{"formula": "HfNbZnIn", "sg": "P4mm", "xc": "r2SCAN", "remark": "without LO-TO splitting", "highest zone-center phonon frequency [cm-1]": 222}
{"formula": "rhombohedral Zr₂AlN", "sg": "No. 166", "xc": "PBEsol", "remark": "without LO-TO splitting", "highest zone-center phonon frequency [cm-1]": 530}
{"formula": "rhombohedral CaNiF₆", "sg": "No. 148", "xc": "r²SCAN+U", "remark": "without LO-TO splitting", "highest zone-center phonon frequency [cm-1]": 644}
{"formula": "rhombohedral ordered ZnS₀.₂Te₀.₈", "sg": "No. 160", "case": "+1.12% shear deformation between [11-20] and [0001]", "xc": "PET-MAD-S 1.6 (machine-learned potential)", "remark": "without LO-TO splitting", "highest zone-center phonon frequency [cm-1]": 305}
{"formula": "Ba4Nb2O9", "sg": "P321", "xc": "HSE06", "remark": "without LO-TO splitting", "highest zone-center phonon frequency [cm-1]": 805}
{"formula": "diamond-cubic germanium", "experiment": "highest zone-centre phonon 300 cm⁻¹ (at room temperature, by Raman spectroscopy, on intrinsic Ge)", "xc": "r2SCAN", "remark": "without LO-TO splitting", "highest zone-center phonon frequency [cm-1]": 296}
{"formula": "rhombohedral Ir₂CuAl₄", "sg": "No. 166", "xc": "PET-OMAD-S (machine-learned potential)", "remark": "without LO-TO splitting", "highest zone-center phonon frequency [cm-1]": 359}
{"formula": "monoclinic Cu₂ZnSiSe₂S₂", "sg": "No. 5", "xc": "r2SCAN", "remark": "without LO-TO splitting", "highest zone-center phonon frequency [cm-1]": 479}
{"formula": "orthorhombic CaYC₄", "sg": "No. 65", "case": "+3% strain along the [001] axis, no transverse cell relaxation", "xc": "HSE06", "remark": "without LO-TO splitting", "highest zone-center phonon frequency [cm-1]": 1869}
{"formula": "orthorhombic perovskite SmRhO₃", "xc": "r2SCAN", "remark": "without LO-TO splitting", "highest zone-center phonon frequency [cm-1]": 621}
{"formula": "AgInGa4S4Se4", "sg": "P-42m", "case": "+1.5% shear strain between [110] and [001]", "xc": "PET-OMAD-S (machine-learned potential)", "remark": "without LO-TO splitting", "highest zone-center phonon frequency [cm-1]": 328}
{"formula": "cubic Rb₃RhH₆", "sg": "No. 225", "xc": "PET-OMat-S (machine-learned potential)", "remark": "without LO-TO splitting", "highest zone-center phonon frequency [cm-1]": 1854}
{"formula": "tetragonal BaGaAlSe₄", "sg": "No. 125", "case": "under biaxial strain of +1.5% in the (001) plane, other dimensions fixed", "xc": "rVV10", "remark": "without LO-TO splitting", "highest zone-center phonon frequency [cm-1]": 367}
{"formula": "N2H8AtCl", "sg": "F-43m", "case": "at 6 GPa", "xc": "r²SCAN+D3(BJ)", "remark": "without LO-TO splitting", "highest zone-center phonon frequency [cm-1]": 3225}
{"formula": "tetragonal Co₃Mn₂Al₂Ni", "sg": "No. 115", "xc": "PET-OMat-S (machine-learned potential)", "remark": "without LO-TO splitting", "highest zone-center phonon frequency [cm-1]": 362}
{"formula": "Nb2O5", "sg": "C2/m", "experiment": "highest zone-centre phonon 995 cm⁻¹ (N, 298 K)", "xc": "r²SCAN+D3(BJ)", "remark": "without LO-TO splitting", "highest zone-center phonon frequency [cm-1]": 975}
{"formula": "PbHgSn2SeS3", "sg": "Cm", "xc": "PET-OMat-S (machine-learned potential)", "remark": "without LO-TO splitting", "highest zone-center phonon frequency [cm-1]": 218}
{"formula": "tetragonal Cu₂CrS₄", "sg": "No. 111", "case": "(001) plane strained biaxially by -2%", "xc": "r²SCAN+rVV10", "remark": "without LO-TO splitting", "highest zone-center phonon frequency [cm-1]": 489}
{"formula": "trigonal Sc₂HfIr₂", "sg": "No. 164", "xc": "MACE-MPA-0 (machine-learned potential)", "remark": "without LO-TO splitting", "highest zone-center phonon frequency [cm-1]": 235}
{"formula": "Cu2CdIn2Se5", "sg": "Cm", "xc": "PBEsol", "remark": "without LO-TO splitting", "highest zone-center phonon frequency [cm-1]": 222}
{"formula": "beta1-Cu3Al", "sg": "Fm-3m", "case": "+1% uniaxial strain along [001]", "xc": "LDA", "remark": "without LO-TO splitting", "highest zone-center phonon frequency [cm-1]": 301}
{"formula": "tetragonal SrCa₂Al", "sg": "No. 99", "xc": "PET-OMAD-S (machine-learned potential)", "remark": "without LO-TO splitting", "highest zone-center phonon frequency [cm-1]": 202}
{"formula": "LiTaO2", "sg": "P63/mmc", "xc": "PBEsol", "remark": "without LO-TO splitting", "highest zone-center phonon frequency [cm-1]": 678}
{"formula": "orthorhombic bismuth trifluoride (BiF₃)", "sg": "No. 62", "xc": "r2SCAN", "remark": "without LO-TO splitting", "highest zone-center phonon frequency [cm-1]": 461}